cristobalite-like GeSe2 [I-42d] | PBE (remark: doubtful) | directionally averaged hole effective mass (harmonic mean) 0.480 m0
potassium tantalate [Pm3̄m, no. 221], pressurized to 15 GPa | LDA (remark: doubtful) | directionally averaged hole effective mass (harmonic mean) 1.332 m0
CdMnSeTe [R3m, no. 160], uniaxial strain ∥ [0001]: +2%, transverse dimensions constant | LDA (remark: not the ground state) | directionally averaged hole effective mass (harmonic mean) 0.127 m0 | largest local spin magnetic moment μ_spin 4.733 μB | ΔE vs. the undeformed cell 2.532 meV atom⁻¹ | stress along the uniaxial loading direction (positive for tension) 1.434 GPa
nickel metavanadate [C2/m, no. 12] | PBEsol (remark: doubtful) | directionally averaged hole effective mass (harmonic mean) 3.219 m0
ordered LiI₀.₂₅Br₀.₇₅ [Pm3̄m, no. 221] | PBEsol (remark: doubtful) | directionally averaged hole effective mass (harmonic mean) 0.946 m0
ordered Mg₀.₅Cd₀.₅Se [P3m1, no. 156], at the lattice parameters of MgZnSe₂ | mBJ | directionally averaged hole effective mass (harmonic mean) 0.546 m0
cesium silver bismuth chloride double perovskite, pressurized to 4 GPa | MS2 | directionally averaged hole effective mass (harmonic mean) 0.355 m0
half-Heusler HfPtGe | PBE | directionally averaged hole effective mass (harmonic mean) 0.298 m0
magnesium germanium nitride [P3m1, no. 156] | r2SCAN (remark: doubtful) | directionally averaged hole effective mass (harmonic mean) 0.627 m0
GeSi₅ [Cmc2₁, no. 36] | PBE | directionally averaged hole effective mass (harmonic mean) 0.284 m0
wurtzite-derived zinc silicon nitride, uniaxial [100] strain of +1.5% | mBJ | directionally averaged hole effective mass (harmonic mean) 1.394 m0
cubic zinc telluride | PBEsol | directionally averaged hole effective mass (harmonic mean) 0.184 m0 | modulus of rigidity (Hill average) 24.15 GPa | E_VRH 62.74 GPa | elastic stiffness coefficient c11 72.93 GPa | elastic stiffness coefficient c12 41.61 GPa [experimental value: hole mass = 0.6 m_e (zincblende), shear modulus = 23.4 GPa, Young's modulus = 61.1 GPa, C11 = 71.5 GPa (cubic, single crystal, 298 K), C12 = 42.3 GPa]
Ga₃P₂As [P4̄m2, no. 115] | PBEsol | directionally averaged hole effective mass (harmonic mean) 0.170 m0
antifluorite lithium telluride, uniaxial [111] strain of +2.4% | PBE+D3 (remark: doubtful) | directionally averaged hole effective mass (harmonic mean) 0.370 m0 | ΔE vs. the undeformed cell 3.661 meV atom⁻¹ | stress along the uniaxial loading direction (positive for tension) 2.939 GPa
rock-salt calcium oxide, pressurized to 16 GPa | PBEsol | directionally averaged hole effective mass (harmonic mean) 0.788 m0 | modulus of rigidity (Hill average) 100.2 GPa | E_VRH 254.1 GPa | elastic stiffness coefficient c11 380.3 GPa | elastic stiffness coefficient c12 83.48 GPa [experimental value: CaO (Fm-3m) at ambient pressure: Young's modulus = 200 GPa (ceramic); CaO (NaCl type, Fm-3m) at ambient pressure: C11 = 223 GPa (single crystal, 298 K, adiabatic), C12 = 59 GPa (single crystal, 298 K, adiabatic); CaO (cubic, Fm-3m) at ambient pressure: shear modulus = 81.2 GPa]
Rb3NbO8 [I-42m], -1.5% biaxial strain in the (100) plane, other dimensions held | PBE (remark: doubtful) | directionally averaged hole effective mass (harmonic mean) 4.413 m0
Sr₂HfSnO₆ [C2/m, no. 12], pressurized to 1.5 GPa | PBE (remark: doubtful) | directionally averaged hole effective mass (harmonic mean) 2.101 m0
rock-salt lead selenide, +1.5% isotropic strain within the (001) plane | PBEsol (remark: doubtful: the gap is so narrow that the bands may be inverted) | directionally averaged hole effective mass (harmonic mean) 0.105 m0 [experimental value: unstrained PbSe (halite, Fm-3m): hole mass = 0.34 m_e]
ordered Sc₀.₅In₀.₂₅Al₀.₂₅N [I4̄m2, no. 119] | mBJ | directionally averaged hole effective mass (harmonic mean) 0.729 m0
rock-salt barium sulfide [Fm3̄m, no. 225], +1% equibiaxial strain in (001), other strain components zero | PBEsol | directionally averaged hole effective mass (harmonic mean) 0.555 m0 | ΔE vs. the undeformed cell 2.141 meV atom⁻¹ | mean in-plane normal stress in the tension-positive convention 1.139 GPa
W₂MoO₉ [Cmmm, no. 65] | r2SCAN (remark: doubtful) | directionally averaged hole effective mass (harmonic mean) 1.843 m0
ZrSiC₂ [R3m, no. 160] | PBE | directionally averaged hole effective mass (harmonic mean) 0.822 m0
Mg4GeSiO8 [P3m1] | MS2 | directionally averaged hole effective mass (harmonic mean) 3.663 m0
zinc-blende gallium phosphide, -1.6% isotropic strain within the (001) plane | AM05 | directionally averaged hole effective mass (harmonic mean) 0.216 m0 | ΔE vs. the undeformed cell 4.990 meV atom⁻¹ | mean in-plane normal stress in the tension-positive convention -2.406 GPa [experimental value: unstrained GaP (F-43m): hole mass = 0.5 m_e (mean value)]
AlTaO4 [I41md] | PBE | directionally averaged hole effective mass (harmonic mean) 1.847 m0
half-Heusler YNiSb | PBEsol (remark: doubtful: the gap is so narrow that the bands may be inverted) | directionally averaged hole effective mass (harmonic mean) 0.258 m0
tin dioxide [P3̄m1, no. 164] | r²SCAN+D3(BJ) (remark: doubtful) | directionally averaged hole effective mass (harmonic mean) 3.160 m0
zinc-blende beryllium sulfide, pressurized to 6 GPa | WC | directionally averaged hole effective mass (harmonic mean) 0.442 m0
AlBP2 [P3m1], +1% biaxial strain in the (11-20) plane, other dimensions held | r2SCAN | directionally averaged hole effective mass (harmonic mean) 0.408 m0
chalcopyrite-type LiPN₂, uniaxial [100] strain of +2% | PBE (remark: doubtful) | directionally averaged hole effective mass (harmonic mean) 1.185 m0
ScGaAlN3 [P3m1] | LDA (VWN) | directionally averaged hole effective mass (harmonic mean) 0.679 m0
orthorhombic barium titanate, -1.5% isotropic strain within the (010) plane | LDA | directionally averaged hole effective mass (harmonic mean) 1.161 m0